BaCaGa4O8 [P-31m]
functional: r²SCAN
formation energy: -2.5 eV per atom

tetragonal BiAlNi$_{2}$Ti$_{2}$ [#122]
functional: HISS+SOC
computed smallest direct gap: 0.611 eV
hole mass (harmonic mean over directions): 0.863 m_e

triclinic C$_{9}$H$_{7}$CrNO$_{3}$ [#2]
functional: r²SCAN+rVV10
electron density of states mass: 8.6 m_e
effective density of conduction states at 300 K: 6.3e+20 per cm³
distance to the next conduction band: 0.14 eV
hole mass: 39 m_e
hole density of states mass: 19 m_e
effective density of valence states at 300 K: 2.1e+21 per cm³

rhombohedral BiRbTeSe [#160]
functional: r²SCAN + spin-orbit coupling
r2SCAN gap with the coupling: 0.87 eV

Tl2MnGeTe4 [I-42m]
functional: r²SCAN+rVV10
bulk over shear modulus: 1.95
longitudinal sound speed: 2.58 km/s
transverse sound speed: 1.42 km/s
mean sound speed: 1.59 km/s
Debye temperature: 150 K
minimum lattice thermal conductivity: 0.31 W/(m K)

zinc-blende boron nitride, Al$_{\mathrm{i}}$ migration, singly positive
functional: RPA+ on HSE06's orbitals
remark: At the highest saddle the closed shell isn't the lowest electronic state; this method missed its lab check
migration barrier (in all three dimensions): 4.23 eV

trigonal SnTi$_{2}$S$_{6}$ [#164]
functional: r²SCAN+rVV10
hole mass (harmonic mean over directions): 0.267 m_e

tetragonal Ni$_{2}$Ti$_{2}$Zr [#127]
functional: r²SCAN
resistivity times mean free path along worst axis: 25.2 ×10⁻¹⁶ Ω m²

tetragonal Bi$_{2}$SnZn [#122]
functional: MS-PBEl
remark: doubtful: it includes the strain energy of another functional's geometry
formation energy: 0.1 eV per atom

rhombohedral CoFeLa$_{2}$O$_{6}$ [#148]
functional: r²SCAN+SOC
largest spin moment on one atom: 3.935 μB
largest orbital moment on one atom, in size: 0.018 μB

orthorhombic ZnCaGeO$_{4}$ [#63], absolute temperature 600 K
functional: r²SCAN
frequency below which heat is carried in 100 nm grains (50%): 83 cm-1
frequency below which heat is carried in 100 nm grains (90%): 220 cm-1

ScCrS3 [R-3]
functional: r²SCAN
remark: without LO-TO splitting
highest zone-center phonon frequency: 356 cm⁻¹

wurtzite-stannite copper cadmium germanium sulfide [#31], +0.5% (010) biaxial strain
functional: HSE06
computed smallest direct gap: 1.759 eV
energy relative to the unstrained cell: 0.265 meV/atom
mean in-plane stress, positive in tension: 0.640 GPa
measured: unstrained Cu2CdGeS4 (orthorhombic wurtzite-like, Pmn21): band gap 2.05 eV (quoted from earlier experiment)

trigonal Ni$_{2}$NaRb$_{3}$Cl$_{9}$ [#164]
functional: r²SCAN+U+rVV10
magnetisation: 0.097 T
spin polarisation at Fermi level: 80 %

triclinic Yb$_{2}$CoS$_{2}$O$_{14}$Te$_{2}$ [#2]
functional: r²SCAN+U
field gradient Vzz (S): 0.71 ×10²¹ V/m²
field gradient's asymmetry (S): 0.80
quadrupole coupling size (S): 1.20 MHz
highest NQR line (S): 0.659 MHz

PuAm2O6 [P-3m1]
functional: r²SCAN+U
net magnetic moment: 1.6 μB per atom

Zr4TiNb3Ge4 [I-42m]
functional: r²SCAN
density of states within about 0.4 eV of the Fermi level: 0.516 states/eV per atom
highest zone-centre vibration of the computed cell: 315.6 cm⁻¹

rhombohedral WCl$_{6}$ (tungsten hexachloride) [#148]
functional: rev-vdW-DF2
volume: 25 Å³ per atom
measured: volume 25.50 Å³/atom (diffraction)

alpha-NaFeO2-type ErKSe$_{2}$
functional: r²SCAN+rVV10 shifted to the HSE06 gap
refractive index at 589 nm (across c): 2.45
refractive index at 589 nm (along c): 2.29

diamond cubic silicon, arsenic–platinum defect pair (AsSi–PtSi)
functional: HSE06
net spin moment (charge +1): 0 μB
net spin moment (charge 0): 1 μB

monoclinic Cd$_{2}$K$_{3}$SbO$_{6}$ [#12], manganese incorporated on the antimony sublattice (MnSb)
functional: r²SCAN with HSE06 band edges
transition level above valence band (+1/0): 0.81 eV
transition level below conduction band (+1/0): 2.52 eV
transition level above valence band (0/-1): 1.31 eV
transition level below conduction band (0/-1): 2.01 eV

glassy B–C (5 at.% B and 95 at.% C, mass density 3.021 g cm⁻³)
functional: r²SCAN+rVV10
remark: a learned potential made the glass
pressure: 0.8 GPa

cubic CuFeZr$_{2}$ [#225]
functional: r²SCAN
interband ε2 (3 eV): 15
interband ε2 (5 eV): 8.4

beta-molybdenum digermanide [#139], -2.4% (100) biaxial strain
functional: PBEsol+DMFT
computed band gap: 0.0 eV
measured: unstrained MoGe2 (phase not stated): band gap 0 eV (metallic, no gap)

tetragonal Ca$_{2}$Ba$_{2}$SbAsO [#107]
functional: r²SCAN+rVV10
hole mass (in the ab plane): 0.21 m_e
hole mass (along c): 2.1 m_e

tetragonal FeZnBi$_{2}$O$_{6}$ [#99]
functional: r²SCAN+U
states at Fermi level with spin-orbit coupling: 0.08 per eV per atom

tetragonal InPd$_{4}$Ca$_{2}$As$_{3}$ [#115]
functional: r²SCAN
reflectance (450 nm): 30 %
reflectance (550 nm): 51 %
reflectance (633 nm): 60 %
reflectance (650 nm): 61 %

SrAgSF [P4/nmm], electrons
functional: HSE06 + spin-orbit coupling
Seebeck coefficient at 900 K (doping 1e+18 per cm³): -517 μV/K
Seebeck coefficient at 900 K (doping 1e+19 per cm³): -321 μV/K
Seebeck coefficient at 900 K (doping 1e+20 per cm³): -144 μV/K

TmNi2RuBe2 [Cmmm], (150) surface, no spin
functional: r²SCAN
surface energy: 2.3 J/m²

orthorhombic Ba$_{2}$YC$_{2}$O$_{6}$F$_{3}$ [#60]
functional: r²SCAN
gap slope with pressure: 17.2 meV/GPa
computed gap slope with log volume: -1.27 eV
computed least direct gap slope with log volume: -1.18 eV
hydrostatic bulk modulus: 74.0 GPa

trigonal MgBaO$_{2}$ [#152], n-type conduction
functional: r²SCAN + spin-orbit coupling
Seebeck coefficient at 300 K (doping 1e+18 per cm³): -394 μV/K
Seebeck coefficient at 300 K (doping 1e+19 per cm³): -204 μV/K
Seebeck coefficient at 300 K (doping 1e+20 per cm³): -64 μV/K

Na3SrEu2Sb3 [Amm2]
functional: r²SCAN+rVV10
formation energy: -1.0 eV per atom